monoclinic Hf<sub>2</sub>Pd<sub>3</sub> in C2/m was studied in r²SCAN, where its λ at the reflectance dip equals 540 nm and its reflectivity at the dip wavelength equals 37 %.
Ge3VCl9 in Cc was studied in r²SCAN+U+rVV10, where its E_above_hull equals 71 meV per atom and its D<sub>calc</sub> equals 2.84 g/cm³.
Within HSE06, cubic cadmium(II) sulfide in F-43m is found to have a calculated direct band gap of 2.11 eV. When CdS (F-43m) is measured, the band gap is 2.42 eV (sphalerite, 298 K).
Within r²SCAN, rhombohedral thallium arsenic selenide (Tl<sub>3</sub>AsSe<sub>3</sub>) in R3m (under 1 GPa) is found to have a frequency of the lowest Γ-point optical mode (negative values denote imaginary frequencies) of 18.77 cm^-1.
Within r²SCAN with HSE06 band edges, Al on Zn's site in LaZnPO in P4/nmm (remark: further charges may be stable) is found to have a (0/1+) defect level above the top of the valence band of 1.43 eV and a (0/1+) defect level below the bottom of the conduction band of 0.01 eV.
Within r²SCAN, tetragonal CsCaP in P4/nmm is found to have a D<sub>calc</sub> of 3.24 g/cm³, an E<sub>hull</sub> (compound itself excluded from the hull) of -105 meV per atom and an atomisation energy per atom of 3.05 eV atom⁻¹.
Within r²SCAN and HSE06, copper metaborate CuB2O4 is found to have a static dielectric constant of 5.9. When it is measured, the static permittivity is 5.3 (tetragonal, ceramic, 293 K, terahertz time domain spectroscopy).
Within r²SCAN, cubic NbFe<sub>4</sub>Al in F-43m is found to have a partial DOS of Nb 4d states at E<sub>F</sub> per eV and Nb atom of 0.42, a partial DOS of Fe 3d states at E<sub>F</sub> per eV and Fe atom of 0.48 and a partial DOS of Al 3p states at E<sub>F</sub> per eV and Al atom of 0.26.
RbCdBiBr2Cl4 in C2 was studied in HSE06, where its calculated E<sub>g</sub> equals 4.74 eV.
The neutral O vacancy (V<sub>O</sub>) in cubic Sr<sub>2</sub>CoAlO<sub>6</sub> in Fm-3m (O-rich regime) was studied in r²SCAN, where its energy of formation equals 0.29 eV.
Within r²SCAN, orthorhombic LaPdGa in Pnma is found to have a superconducting energy gap of 0.18 meV, a superconducting gap spread of 35 %, a London length λ<sub>L</sub> of 92 nm, a SC coherence length (ξ) of 260 nm, a renormalized Sommerfeld coefficient γ<sub>0</sub>(1 + λ<sub>ep</sub>) of 5.5 mJ/(K² mol of formula units) and a N(E<sub>F</sub>) for both spins of 0.49 per eV per atom.
YbAg2 in I4/mmm was studied in r²SCAN, where its reflectance at a wavelength of 450 nm equals 47 %, its reflectance at a wavelength of 550 nm equals 52 %, its reflectance at a wavelength of 633 nm equals 67 % and its reflectance at a wavelength of 650 nm equals 69 %.
La5Ga2Te2 in Cmce was studied in r²SCAN+rVV10, where its net spin moment with SOC equals 3.01 μB per formula unit.
Within r²SCAN, rhombohedral NaGa<sub>2</sub>As<sub>2</sub> in R-3m is found to have a modulus of rigidity of 27 GPa and a Young modulus of 69 GPa.
tetragonal Cs<sub>2</sub>AgF<sub>6</sub> in I4/mmm was studied in HSE06, where its maximum absolute site-projected moment within Ag spheres equals 0.38 μ_B and its maximum absolute site-projected moment within F spheres equals 0.17 μ_B.
Within r²SCAN, Ca2Cu4GeSb3 in P-4m2 is found to have an unscreened plasma energy of the conduction electrons of 3.37 eV, a minimum principal-axis bare plasma energy ħω_p,min of 2.20 eV, a ħω of the lowest plasmon of 14.17 eV, a solar energy absorption of an opaque layer of 47 %, a T<sub>vis</sub> of a 10 nm film of 32 % and a bandwidth of hyperbolic dispersion of 0.50 eV.
Within r²SCAN, LaNiIn2 in Cmcm is found to have a n(In 5s) per atom summed over filled states of 1.1, a band center ε_5s − E<sub>F</sub> of occupied In states of -5.75 eV, a n(In 5p) per atom summed over filled states of 2.1 and a band center ε_5p − E<sub>F</sub> of occupied In states of -2.53 eV.
Co2O3 in Ia-3 was studied in OFR2, where its calculated E<sub>g</sub> equals 0.43 eV. Experimentally, Co2O3 (phase not stated) has a band gap of 1.8 eV (approximate value).
Within r²SCAN+rVV10 with HSE06 band edges, the S vacancy (V<sub>S</sub>) in monoclinic K<sub>2</sub>ThSeS<sub>2</sub> in C2/m (defect formation energy minimized over growth conditions) (remark: further charges may be stable) is found to have a formation energy with the Fermi level at midgap of 0.31 eV.
Within r²SCAN, monoclinic TiVMn<sub>2</sub>As<sub>4</sub> in P2/m is found to have a magnetization of 0.81 T and a spin polarization at the Fermi level of 21 %.
monoclinic KCd<sub>4</sub>V<sub>3</sub>O<sub>12</sub> in Cc was studied in r²SCAN, where its elastic constant C<sub>46</sub> equals 5.0 GPa.
Within optPBE-vdW, cubic perovskite SrFeO3 in Pm-3m is found to have an electronic DOS in a window of about ±0.2 eV centered on the Fermi energy of 0.240 states/eV per atom, a spin polarization around the Fermi energy of -31.65 % and a largest local magnetic moment (spin contribution) of 2.798 μ_B. Experiment gives it an ordered moment of 2.96 μB (for Fe, at 2 K, by neutron diffraction, on a single crystal).
Within r²SCAN + spin-orbit coupling, positive charge carriers (holes) in orthorhombic BiSbS<sub>3</sub> in Pnma (remark: The undoped crystal's own electrons and holes change the coefficient by 10 μV/K or more up to 10¹⁸ per cm³ at 900 K, and the second set's often at heavier doping and lower temperature too. Those values hang on the gap, and on giving electrons and holes the same relaxation time. r2SCAN usually makes a gap too narrow. HSE06 gives these bands a gap of 1.39 eV) is found to have a largest ratio of power factor to scattering time at 300 K of 13 ×10¹⁰ W/(m K² s), a largest ratio of power factor to scattering time at 600 K of 24 ×10¹⁰ W/(m K² s) and a largest ratio of power factor to scattering time at 900 K of 33 ×10¹⁰ W/(m K² s).
Within HSE06, orthorhombic Ag<sub>2</sub>GeSeS<sub>2</sub> in Cmc2<sub>1</sub> is found to have a high-frequency dielectric constant of 6.75, an index of refraction of 2.60, a birefringence Δn of 0.205, a sub-bandgap reflectance of 0.197 and an electronic polarisability of 22.2 Å³ per formula unit.